DFT results

Crystal; Space group; System; measured; Functional; Result
trigonal NaBaLaCl6; #163; -; -; r²SCAN+rVV10; E(VB) − E(VB−1) 0.00 eV
CuAg2; I4/mmm; -; -; DFT-r2SCAN; "shear modulus μ 30.7 GPa; modulus of elasticity 84.5 GPa; Poisson's ratio ν 0.38; crystal density 10.1 g/cc; B 115 GPa; universal anisotropy 2.4"
3R-TaSe2; R3m; +1.5% shear strain between [1-100] and [11-20]; unstrained TaSe2 (R3m): band gap 0 eV (a metal, no gap); r²SCAN+D3(BJ); computed band gap E_g 0.00 eV
rhombohedral Li4Fe3GaO8; #166; -; -; r²SCAN+U; "antiferromagnetic-to-paramagnetic transition temperature 19 K; T_MFA 82 K; paramagnetic Curie–Weiss temperature 60 K"